SiC (silicon carbide) (space group I4/mmm), B_C, (001)-oriented, in-plane biaxial strain of +2%, 1 of 16 sites doped | r2SCAN (remark: doubtful: it includes the strain energy of another functional's geometry) | substitution energy: 1.16 eV
HfTiCN (space group P3m1) | PBEsol | resistivity times mean free path, ρλ (mean over directions): 12.19 10⁻¹⁶ Ω m² | resistivity times mean free path, ρλ (in the basal plane): 18.71 10⁻¹⁶ Ω m² | resistivity times mean free path, ρλ (along c): 7.177 10⁻¹⁶ Ω m² | Poisson's ratio (Hill average): 0.251 | longitudinal speed of sound in a polycrystal: 6.904 km/s | transverse speed of sound in a polycrystal: 3.979 km/s; vs experiment: HfTiCN (alloy, Fm-3m): Poisson's ratio 0.21 (sound velocity)
Mg₂Ni₃O₅ (space group R3̄m) | r2SCAN | shear modulus: 115 GPa | Young's modulus: 288 GPa
calcite calcium carbonate (space group R3̄c), +1.5% uniaxial deformation along [0001] | PET-OMAD-S (machine-learned potential) | volume: 12.2 Å³/atom; vs experiment: unstrained CaCO3 (R-3c): volume 12.23 Å³/atom (298 K, diffraction)
Ca2Au2Pb (space group P4/mbm) | r2SCAN | energy of formation: -0.77 eV/atom
Ca₃Au₃Sb₄ (space group I4̄3d) | r2SCAN | net moment: 0.00 μB/atom
TiAl (titanium aluminide) (space group P6̄m2) | PBEsol | resistivity times mean free path, ρλ (in the basal plane): 6.503 10⁻¹⁶ Ω m² | resistivity times mean free path, ρλ (along c): 11.57 10⁻¹⁶ Ω m²
ZrS (zirconium monosulfide) (space group P4/nmm) | PBEsol | resistivity from phonons at 300 K (in the basal plane): 30.20 μΩ cm | resistivity from phonons at 300 K (along c): 105.9 μΩ cm | electron-phonon coupling constant λ: 1.444 | electrons' mean free path at 300 K: 2.636 nm
L12 ScAl3 (space group Pm-3m), at 2.5 GPa | PET-MAD-S 1.6 (machine-learned potential) (remark: without LO-TO splitting) | top optical phonon: 354 cm-1
NiPtRh₂O₆ (space group Cmmm) | the learned potential PET-OMATPES, at its own relaxed structure and not DFT's | volume in a learned potential, at its own relaxed structure: 10.92 Å³ per atom | formation energy in a learned potential, at its own relaxed structures: -0.839 eV per atom | energy above rivals in a learned potential, at its own relaxed structures: 81 meV per atom
BiTaO₄ (bismuth tantalate) (space group P2/c), temperature: 300 | Boltzmann equation in PET-OMAD (on a structure that the potential relaxed and DFT didn't) | free path beyond which half of the heat is carried at 300 K by the Boltzmann equation in a learned potential: 6.1 nm
Ni₂ZrSi₂ (space group I4/mmm) | PBEsol | bulk modulus: 185 GPa
B1 hafnium carbide, +4.5% shear deformation between [001] and [110] | PBE | calculated band gap: 0.00 eV
ordered InTe₀.₅Se₀.₅ (space group R3m) | PBE+D3(BJ) | lowest optical phonon at the zone centre (negative if imaginary): 35.70 cm⁻¹
ScTaRu₂ (space group Fm3̄m) | r2SCAN | volume: 15.8 Å³/atom
Ruddlesden–Popper Sr₃Zr₂O₇ (space group Cmc2₁), gap: G0W0 | the Bethe-Salpeter equation (on r2SCAN's bands, from G0W0's gap) | calculated photon energy of the first bright exciton (counted from G0W0's gap): 5.53 eV
B1 barium sulfide, pressure: 2 GPa | PBE | calculated smallest direct gap: 2.257 eV; vs experiment: BaS (NaCl structure, Fm-3m) at ambient pressure: smallest direct gap 3.94 eV (2 K, at X)
Hg₂ZnTe₃ (space group Imm2), +2% uniaxial deformation along [010] | LDA | energy relative to the unstrained cell: 1.911 meV/atom | uniaxial stress, positive in tension: 0.979 GPa
UMnSbN (space group P4/nmm) | r2SCAN+rVV10 | volume: 19.1 Å³/atom
NbP (niobium phosphide) (space group Cmcm) | r2SCAN | volume: 15.5 Å³/atom
Ti₃Fe₄Zn (space group Im3̄m) | r2SCAN | net moment: 0.52 μB/atom
RuNbCN (space group R3m) | LDA | energy of formation: -0.44 eV/atom
ZrSi2-type LuGe₂ | r2SCAN+rVV10, from the optical spectrum | plasma energy of the free electrons: 5.82 eV
Mo₃Ni (space group Pm3̄m) | EAM (force field) | lowest optical phonon at the zone centre (negative if imaginary): 127.1 cm⁻¹